compound	symmetry	case	method	remark	result	measured
MgZnO2	P3m1	Cu substituting for Zn (site 1 of 2), 1 in 8	MACE-MPA-0 (machine-learned potential)	-	substitution energy 2.14 eV	-
rhombohedral ordered Ga₀.₅In₀.₅As	R3̄m	-	r2SCAN	-	volume 20.9 Å³ per atom	-
δ′-niobium nitride	P6₃/mmc	at 12 GPa	PW91	-	density of states within about 0.2 eV of the Fermi level 0.190 states/eV per atom; mean Fermi velocity 4.941 10⁵ m/s	-
cubic Li₂TbTl	Fm3̄m	temperature: 300, doping: 20	a constant relaxation time in r2SCAN with spin-orbit coupling	-	Seebeck coefficient with 10²⁰ electrons per cm³ at 300 K from the bands alone -21 μV/K; Seebeck coefficient with 10²⁰ holes per cm³ at 300 K from the bands alone -20 μV/K	-
Zn3CdO4	Pm-3m	-	PET-OMAD-S (machine-learned potential)	doubtful: the cell and its end members may not have kept one structure	energy of mixing from CdO and ZnO in the Fm-3m structure 91.17 meV/atom	-
cubic TlMnCrF₆	F4̄3m	-	PBE	-	density 5.14 g/cm³; energy above competing phases 16 meV/atom; cohesive energy 4.25 eV/atom	TlMnCrF6 (cubic, Fd-3m): density 5.119 g/cm³ (X-ray density)
Bi2SeTe2	-	sheet, two layers, turned 180°, Te over Te	PBE+D3(BJ)	-	binding energy of the two layers 0.232 J/m²	-
ZnTe, doped with 10^20.7 cm⁻³ Li and 10^19.5 cm⁻³ S, grown at 1000 °C with anion share 1	-	-	VASP (PBEsol)	-	log10 of the holes per cm³ 20.37; log10 of the compensating charge per cm³ 19.47; supersaturation -0.0783 eV	-
orthorhombic CuBS₂	Pna2₁	-	PBE	-	density 4.01 g/cm³; cohesive energy 4.32 eV/atom	-
tetragonal SrRuPH	P4/nmm	-	r2SCAN+rVV10	-	formation energy -0.94 eV per atom	-
AuSb2	Pa-3	-	PET-OMAD-S (machine-learned potential)	without LO-TO splitting	highest zone-center phonon frequency 158 cm⁻¹	-
LiPdGaGe	Pbam	wavelength: 800, thickness: 10	r2SCAN	-	least plasma energy over polarisations 2.73 eV; ratio of the second-greatest to the greatest of the three principal plasma energies 0.91; lightness L* 85; redness a* 0.00; yellowness b* 4; chroma C* 4	-
cristobalite-type boron arsenate	-	at 9 GPa	PBEsol	-	bulk modulus 85 GPa	BAsO4 (I-4): bulk modulus 49 GPa (powder, high-pressure X-ray diffraction)
CaGa2Br5Cl	P212121	-	r2SCAN	-	calculated least direct gap 3.94 eV	-
orthorhombic calcium azide	Fddd	-	PBE	-	net magnetic moment 0.00 μB per atom	-
rhombohedral InGaSe₃	R3m	two-dimensional structure, 2 layers	PET-OMat-S+D3(BJ) (machine-learned potential)	-	cleavage energy 0.42 J/m²	-